ZnCu4In [F-43m] by PBEsol => near-Fermi-level density of states (DOS, window half-width ≈ 0.2 eV) 0.413 states/eV per atom
BaAu$_2$AlSn [P4/nmm], P = 2 GPa by TM => near-Fermi-level density of states (DOS, window half-width ≈ 0.2 eV) 0.562 states/eV per atom
WInOBr$_4$ [C2/m] by LDA (remark: doubtful: the average over energy may be far from the value at the Fermi level itself, and can even change the other way) => near-Fermi-level density of states (DOS, window half-width ≈ 0.2 eV) 0.710 states/eV per atom
ordered Mg$_{0.25}$Cd$_{0.75}$ [I4/mmm], lattice parameters set to MgAg$_3$ values by PBEsol => near-Fermi-level density of states (DOS, window half-width ≈ 0.2 eV) 0.316 states/eV per atom, mean magnitude of the group velocity on the Fermi surface 11.29 10⁵ m/s, Drude plasma energy ħω_p averaged over directions 8.999 eV, intraband plasma frequency ω$_p$ (E ∥ ab) 9.037 eV, bare c-axis plasma frequency ω$_p$,c 8.925 eV, orientation-averaged ρλ product 8.470 10⁻¹⁶ Ω m²
1T-TaS$_2$ [P$\bar{3}$m1] by rVV10 => near-Fermi-level density of states (DOS, window half-width ≈ 0.2 eV) 0.540 states/eV per atom, mean magnitude of the group velocity on the Fermi surface 4.987 10⁵ m/s
TaWMo3S10 [Cm], sheet, 1 layer by LDA => near-Fermi-level density of states (DOS, window half-width ≈ 0.2 eV) 0.262 states/eV per atom
FeCoPtPd [Pmmm] by r²SCAN => near-Fermi-level density of states (DOS, window half-width ≈ 0.2 eV) 0.429 states/eV per atom, mean magnitude of the group velocity on the Fermi surface 5.101 10⁵ m/s, DOS spin polarization near E$_F$ -30.24 %, largest local spin magnetic moment μ$_{spin}$ 3.280 Bohr magnetons
ordered Ba$_{0.5}$Sr$_{0.5}$ [P$\bar{3}$m1], (10$\bar{1}$0)-oriented surface, 11.0 Å thick by WC (remark: doubtful) => near-Fermi-level density of states (DOS, window half-width ≈ 0.2 eV) 1.891 states/eV per atom
WTaAs$_3$ [C2/m], (1 0 0)-oriented surface, 11.0 Å thick by vdW-DF3-opt1 => near-Fermi-level density of states (DOS, window half-width ≈ 0.2 eV) 0.576 states/eV per atom
D03-ordered Fe$_3$Al by PBEsol => near-Fermi-level density of states (DOS, window half-width ≈ 0.2 eV) 0.889 states/eV per atom, mean magnitude of the group velocity on the Fermi surface 2.393 10⁵ m/s, DOS spin polarization near E$_F$ -36.13 %, largest local spin magnetic moment μ$_{spin}$ 2.307 Bohr magnetons, MAE (positive for easy axis) 0.000 meV per atom, K$_u$ 0.000 MJ/m³ [experimental value: ordered moment 2.18 μB (for Fe), magnetic anisotropy constant -0.008 MJ/m³ (Fe3Al-type ordered, 298 K, K1, annealed, ordered)]
Mo [Im-3m], +3% uniaxial strain along [001], other dimensions held by PBEsol => near-Fermi-level density of states (DOS, window half-width ≈ 0.2 eV) 0.644 states/eV per atom, mean magnitude of the group velocity on the Fermi surface 7.675 10⁵ m/s, Drude plasma energy ħω_p averaged over directions 8.486 eV, intraband plasma frequency ω$_p$ (E ∥ ab) 8.513 eV, bare c-axis plasma frequency ω$_p$,c 8.430 eV, orientation-averaged ρλ product 6.133 10⁻¹⁶ Ω m² [experimental value: Mo (Im-3m): product of resistivity and mean free path 7.7 10⁻¹⁶ Ω m² (film, 295 K, by Fuchs' model, Fuchs-Sondheimer fit of resistivity against thickness); unstrained Mo (Im-3m): plasma energy 7.5 eV, plasma energy 7.2 eV (295 K, Drude fit), plasma energy 5.78 eV (from infrared Drude fit, optical)]
Ag5Al [P4/mmm], at 1.5 GPa by PBEsol => near-Fermi-level density of states (DOS, window half-width ≈ 0.2 eV) 0.284 states/eV per atom
NiAs-type TiS by r²SCAN => near-Fermi-level density of states (DOS, window half-width ≈ 0.2 eV) 0.630 states/eV per atom, mean magnitude of the group velocity on the Fermi surface 2.685 10⁵ m/s
AgRhPdZn [F-43m] by PBEsol => near-Fermi-level density of states (DOS, window half-width ≈ 0.2 eV) 0.954 states/eV per atom, mean magnitude of the group velocity on the Fermi surface 2.480 10⁵ m/s, Voigt–Reuss–Hill shear modulus 32.81 GPa, Young's modulus E in the Hill approximation 92.60 GPa, elastic modulus C$_{11}$ 179.7 GPa, elastic modulus C$_{12}$ 170.4 GPa
CaTi$_2$N$_3$ [Immm], (0 1 0)-oriented surface, 4.1 Å thick by LDA => near-Fermi-level density of states (DOS, window half-width ≈ 0.2 eV) 0.480 states/eV per atom
Sc2InS [R-3m] by r²SCAN => near-Fermi-level density of states (DOS, window half-width ≈ 0.2 eV) 0.478 states/eV per atom, mean magnitude of the group velocity on the Fermi surface 4.397 10⁵ m/s
MgPt$_2$Si [I4/mmm], lattice parameters set to MgPt$_2$Ga values by PBEsol => near-Fermi-level density of states (DOS, window half-width ≈ 0.2 eV) 0.692 states/eV per atom, mean magnitude of the group velocity on the Fermi surface 4.183 10⁵ m/s, Drude plasma energy ħω_p averaged over directions 6.012 eV, intraband plasma frequency ω$_p$ (E ∥ ab) 4.821 eV, bare c-axis plasma frequency ω$_p$,c 7.870 eV, orientation-averaged ρλ product 8.943 10⁻¹⁶ Ω m²
ordered La$_3$As$_{1.5}$P$_{0.5}$ [Cm], +1% strain applied along the [100] axis by PBEsol => near-Fermi-level density of states (DOS, window half-width ≈ 0.2 eV) 0.901 states/eV per atom, E(ε) − E(0) 0.452 meV per atom, applied uniaxial stress (σ > 0 for tension) 0.400 GPa
PbGe2Si5 [P3m1] by SCAN => near-Fermi-level density of states (DOS, window half-width ≈ 0.2 eV) 0.186 states/eV per atom
B2 InY [Pm-3m] by LDA => near-Fermi-level density of states (DOS, window half-width ≈ 0.2 eV) 0.502 states/eV per atom, mean magnitude of the group velocity on the Fermi surface 4.095 10⁵ m/s
CuSnZn$_2$O$_4$ [Imm2], P = 2 GPa by LDA => near-Fermi-level density of states (DOS, window half-width ≈ 0.2 eV) 0.311 states/eV per atom
Ba$_2$N [R$\bar{3}$m] by PBEsol => near-Fermi-level density of states (DOS, window half-width ≈ 0.2 eV) 0.666 states/eV per atom, mean magnitude of the group velocity on the Fermi surface 2.808 10⁵ m/s
Ba$_2$AgIn$_7$ [P$\bar{4}$m2] by PBEsol => near-Fermi-level density of states (DOS, window half-width ≈ 0.2 eV) 0.378 states/eV per atom
CoGaSn [F$\bar{4}$3m] by r²SCAN => near-Fermi-level density of states (DOS, window half-width ≈ 0.2 eV) 0.647 states/eV per atom, mean magnitude of the group velocity on the Fermi surface 6.193 10⁵ m/s, Voigt–Reuss–Hill shear modulus 44.90 GPa, Young's modulus E in the Hill approximation 119.8 GPa, elastic modulus C$_{11}$ 181.2 GPa, elastic modulus C$_{12}$ 89.53 GPa